With DFT (r2SCAN), we obtain for Cu3Ge (I4/mmm) a mean net atomic charge of Cu from Bader analysis of 0.04 e and a mean net atomic charge of Ge from Bader analysis of -0.11 e. With DFT (r2SCAN), we obtain for MgNi2Al3 (P4/mmm) a per-atom electron population of the occupied Ni(3d) states of 9.0, a Ni 3d-band center vs. E_F (occupied states) of -2.42 eV, a per-atom electron population of the occupied Al(3p) states of 2.6 and an Al 3p-band center vs. E_F (occupied states) of -4.04 eV. Calculations on Pd₂Pt₂Cu₃ (C2/m) with DFT (r2SCAN) yield a plasma frequency ω_p of 4.25 eV, an rms band velocity at the Fermi level of 3.42 ×10⁵ m/s, a ρ_0 × λ of 11.1 ×10⁻¹⁶ Ω m², a lowest plasma frequency ω_p of 3.82 eV, a maximum plasma frequency of 4.47 eV and a figure of merit ρλ along the optimal transport axis of 9.10 ×10⁻¹⁶ Ω m². With DFT-PBEsol, we obtain for CrPt₃ (P6₃/mmc) (+−+− spin arrangement) a max. atomic spin moment m_s of 2.458 μB and a DOS within ~0.4 eV of E_F of 1.289 states/eV per atom. When CrPt3 (Pm-3m) is measured, the ordered moment is 2.22 μB (for Cr, 300 K, ordered alloy). Calculations on HfSSe (P3m1) (pressure: 1.5 GPa) with HSE06+D3(BJ) yield a wavenumber of the lowest-lying optical phonon at the Brillouin zone centre (negative if imaginary) of 28.19 cm-1. Calculations on HgCdSe₂ (Cm) with r2SCAN+SOC (remark: The undoped crystal's own electrons and holes change the coefficient by 10 μV/K or more up to 10¹⁹ per cm³ at 300 K, up to 10¹⁹ at 600 K and up to 10²⁰ at 900 K, and the second set's often at heavier doping and lower temperature too. Those values, of which some even have their sign reversed, hang on the gap, and on giving electrons and holes the same relaxation time. r2SCAN usually makes a gap too narrow. HSE06 gives these bands a gap of 0.54 eV) yield a σ/τ in the direction of maximum conductivity at zero doping and T = 300 K of 0.18 ×10¹⁸ per Ω m s, a σ/τ in the direction of maximum conductivity at zero doping and T = 600 K of 0.82 ×10¹⁸ per Ω m s, a σ/τ in the direction of maximum conductivity at zero doping and T = 900 K of 1.8 ×10¹⁸ per Ω m s, a σ_2/τ (undoped, 300 K) of 0.17 ×10¹⁸ per Ω m s, a σ_2/τ (undoped, 600 K) of 0.78 ×10¹⁸ per Ω m s and a σ_2/τ (undoped, 900 K) of 1.7 ×10¹⁸ per Ω m s. Calculations on a 2D sheet of beta-CuI (P-3m1) (1 ML) with HSE06+D3 yield a cleaving energy of 0.19 J m-2. With r2SCAN+rVV10 and r2SCAN, we obtain for Ba₂Ca₂BiPO (I4mm) a 11 component of the elastic stiffness tensor in Voigt notation of 93.1 GPa, a 12 component of the elastic stiffness tensor in Voigt notation of 34.2 GPa, a 13 component of the elastic stiffness tensor in Voigt notation of 23.1 GPa, a 33 component of the elastic stiffness tensor in Voigt notation of 76.8 GPa, a 44 component of the elastic stiffness tensor in Voigt notation of 22.5 GPa and a 66 component of the elastic stiffness tensor in Voigt notation of 53.9 GPa. With hybrid DFT (HSE06), we obtain for C32H16Cl2N8Sn (P-1) a computed direct band gap of 1.34 eV, a computed E_g (with SOC) of 1.30 eV and a computed direct gap E_g,dir with spin-orbit coupling included of 1.34 eV. Calculations on VWMo2Si8 (P4/mmm) with PET-OMat-S (machine-learned potential) yield a wavenumber of the lowest-lying optical phonon at the Brillouin zone centre (negative if imaginary) of 103.7 cm-1. Calculations on AgMnIO₆ (P312) with DFT (r2SCAN) yield an electron effective mass in the ab plane of 0.74 m_e and a conduction-band effective mass along c of 1.5 m_e. With DFT (r2SCAN), we obtain for YCo2NiGa4 (R-3m) (-1.5% uniaxial strain along [0001]) a volume per atom of 14.7 A^3/atom. With r2SCAN+U shifted to the HSE06 gap, we obtain for BiCoO₃ (Pnma) a computed E_onset − E_g of 0.03 eV, a photon energy hν at the 10 per micron onset of direct absorption of 2.31 eV, an absorption coefficient at 589 nm from direct transitions of 2.6 per μm and a theoretical maximum power conversion efficiency of a 0.5 μm thick solar cell from direct absorption of 21.2 %. With DFT (r2SCAN), we obtain for HfTi4Ta3N8 (R-3m) an electric field gradient V_zz at Hf of -2.14 ×10²¹ V/m², a quadrupole asymmetry parameter for hafnium of 0.00, a magnitude of the Hf quadrupole coupling constant of 174 MHz, a max. NQR freq. (Hf) of 37.3 MHz, an electric field gradient V_zz at Ta of 2.31 ×10²¹ V/m² and a quadrupole asymmetry parameter for tantalum of 0.33. With DFT (r2SCAN), we obtain for La₄Y₂O₉ (C2/m) a volume per atom of 15.9 A^3/atom. Calculations on WMoSeS₃ (P-6m2) with r2SCAN+rVV10 shifted to the HSE06 gap yield a computed E_onset − E_g of 0.86 eV, a photon energy hν at the 10 per micron onset of direct absorption of 2.19 eV, an absorption coefficient at 589 nm from direct transitions of 4.4 per μm and a theoretical maximum power conversion efficiency of a 0.5 μm thick solar cell from direct absorption of 12.4 %. With DFT (r2SCAN), we obtain for Bi₂RuO₆ (P4₂/mnm) (300 K) a median mean free path of heat-carrying phonons of 9.3 nm, a median group velocity of heat-carrying phonons of 2.3 km/s and a median τ of heat-carrying phonons of 4.2 ps. With hybrid DFT (HSE06), we obtain for Ag₂BiV₃S₆ (P-62m) a computed band gap of 0.00 eV. Calculations on Ag2CdSiSeS3 (Cm) with DFT (r2SCAN) yield a k²_max (thickness-shear mode) of 5.9 %, a maximum effective transverse piezoelectric coefficient e_31,f of 0.39 C/m² and a largest energy harvesting figure of merit e_31,f²/ε of 1.8 GPa. With N12-SX, we obtain for Sr₂MnZnO₂S₂ (P3m1) a max. atomic spin moment m_s of 4.317 μB and a 50th-percentile optical transition energy of 8.087 eV. Calculations on Sn on the In site (site 5 of 5) in In₇GaTe₈ (C2) (substituted fraction x = 1/14) with SOGGA yield a ΔE_sub of 0.46 eV. Calculations on Nb₄GaGeC₂ (P-6m2) with DFT (r2SCAN) yield a Nb 4d partial density of states at the Fermi level per eV per Nb atom of 0.50, a Ga 4s partial density of states at the Fermi level per eV per Ga atom of 0.028, a Ga 4p partial density of states at the Fermi level per eV per Ga atom of 0.16, a Ge 4s partial density of states at the Fermi level per eV per Ge atom of 0.032, a Ge 4p partial density of states at the Fermi level per eV per Ge atom of 0.29 and a C 2p partial density of states at the Fermi level per eV per C atom of 0.083. Calculations on forsterite (Mg₂SiO₄) with DFT (r2SCAN) yield a volume per atom of 10.3 A^3/atom. Measurements on it find a volume of 10.34 Å³/atom (296 K, diffraction). With DFT (r2SCAN), we obtain for LaZn₂Al₄ (Cmmm) a La 5d partial density of states at the Fermi level per eV per La atom of 0.59, a La 4f partial density of states at the Fermi level per eV per La atom of 0.12, a Zn 3d partial density of states at the Fermi level per eV per Zn atom of 0.012 and an Al 3p partial density of states at the Fermi level per eV per Al atom of 0.23. With r2SCAN+U, we obtain for MnCr₂O₄ (Fd-3m) a computed band gap of 2.84 eV. Experimentally, MnCr2O4 (Fd-3m) has a band gap of 2.5 eV (single crystal, 10 K, optical conductivity onset from reflectivity). With DFT-PBEsol, we obtain for beta-Bi₂O₃ (+0.5% [110] uniaxial strain) a strain energy per atom of -0.006 meV/atom and a uniaxial stress (+ tensile, − compressive) of 0.299 GPa. Calculations on Sr2FeO3 (Immm) with hybrid DFT (HSE06) (remark: doubtful) yield a wavenumber of the lowest-lying optical phonon at the Brillouin zone centre (negative if imaginary) of 103.9 cm-1. Calculations on Cs₂IrTe₃O₁₂ (C2/m) (300 K) with DFT (r2SCAN) yield a 3rd-order/2nd-order force ratio in percent for thermal displacements with classical statistics of 15, a 4ph percentage of the scattering rate of heat-carrying modes of 16 and a tunnelling contribution as a percentage of thermal conductivity of 9. Calculations on Si on the Ti site in a-Sr₀.₂Ti₀.₂O₀.₆ (site-averaged) with hybrid DFT (HSE06) (remark: this method failed its lab check; a learned potential made the glass) yield a transition level ε(+1/0) measured from the VBM of 0.92 eV and a transition level ε(+1/0) measured down from the CBM of 3.89 eV. Calculations on CaV₂O₆ (C2/m) (under biaxial strain of +2.4% in the (001) plane) with DD-r2SCANH yield a computed lowest direct band-gap energy E_dir of 5.533 eV. With DFT (r2SCAN), we obtain for MgZrIrAl (F-43m) an optical dielectric constant of 17.5, an ionic contribution to the dielectric constant of 18.1, a refractive index n of 4.18, an optical anisotropy Δn of 0.000, a sub-bandgap reflectance of 0.377 and an electronic part of the polarisability (α_el) of 13.4 Å³ per formula unit. With DFT (r2SCAN), we obtain for Hf8C3N2 (C2/m) a σ_abs/V for a small spherical nanoparticle in water at λ = 400–700 nm of 17 μm²/μm³ and a σ_abs/V for a small spherical nanoparticle in water at λ = 700–1350 nm of 6.4 μm²/μm³.